Computed values

GaN, C–Fe defect pair (C(N)–Fe(Ga)) by DFT-HSE06 -> binding energy of the complex for (C(N)–Fe(Ga)) (q = 0) from C(N) (q = 0) + Fe(Ga) (q = 0) (isolated defects minus complex) 0.83 eV
cubic ScY3O6 (Ia-3), p-type transport by r2SCAN with spin–orbit coupling (remark: The holes are so heavy that they may hop rather than move in bands, which the calculation assumes) -> S (600 K, doping 1e+18 cm⁻³) 812 uV/K, S (600 K, doping 1e+19 cm⁻³) 613 uV/K, S (600 K, doping 1e+20 cm⁻³) 415 uV/K, S (600 K, doping 1e+21 cm⁻³) 215 uV/K
triclinic NbGd3O7(010) surface (P-1), outermost layer half a layer of O, subsurface 2 O, 2 Gd, 2 Gd, 2 O, 2 O and 2 O, from the bulk band edges by DFT-HSE06 -> surface IP 6.55 eV
orthorhombic SnCl2 (Pnma), at the lattice parameters of SnBr2 by evGW@r2SCAN -> calculated Eg^dir 4.928 eV [experimental value: unstrained SnCl2 (Pnma): band gap = 3.9 eV (300 K, diffuse reflectance)]
alpha-ZnP2, p-type transport by r2SCAN with spin–orbit coupling -> S (900 K, doping 1e+18 cm⁻³) 724 uV/K, S (900 K, doping 1e+19 cm⁻³) 526 uV/K, S (900 K, doping 1e+20 cm⁻³) 329 uV/K, S (900 K, doping 1e+21 cm⁻³) 143 uV/K
monoclinic Mo2ScO6 (P21) by r2SCAN+U -> effective mass of electrons 2.40 m0
NbBrCl3 (C2/m) by r2SCAN+rVV10 shifted to the HSE06 gap -> calculated blueshift of the absorption onset from the bandgap 0.55 eV, direct absorption onset at α = 10 μm⁻¹ 3.40 eV, α_direct at λ = 589 nm 0.33 per μm, η_max of an ideal 0.5 μm thick solar cell (direct transitions only) 10.2 %
rhombohedral Pt6Pd3Ca2Sr (R-3m) by DFT-r2SCAN -> absorptive part of the interband relative permittivity at 0.5 eV 67, absorptive part of the interband relative permittivity at 0.75 eV 50, absorptive part of the interband relative permittivity at 1 eV 45, absorptive part of the interband relative permittivity at 1.25 eV 28, absorptive part of the interband relative permittivity at 1.5 eV 32, absorptive part of the interband relative permittivity at 2 eV 23
rhombohedral ErOF, electron transport by DFT-HSE06 -> S (300 K, doping 1e+18 cm⁻³) -663 uV/K, S (300 K, doping 1e+19 cm⁻³) -464 uV/K, S (300 K, doping 1e+20 cm⁻³) -266 uV/K, S (300 K, doping 1e+21 cm⁻³) -80 uV/K
FeTe4 (C2/m) by r2SCAN+rVV10 -> ΔEf 0.02 eV/atom
α-AgSbS2 (C2/c) by DFT-r2SCAN -> bulk-to-shear modulus ratio 2.35, longitudinal acoustic velocity 2.83 km s⁻¹, vt 1.47 km s⁻¹, mean sound velocity vm 1.65 km s⁻¹, ΘD 170 K, lower limit of lattice thermal conductivity 0.38 W/(m K)
monoclinic SrBa2Sb2(010) surface (P21/c), outermost layer Ba, subsurface Ba and Sr, from the bulk band edges by r2SCAN+rVV10 -> surface IP 2.79 eV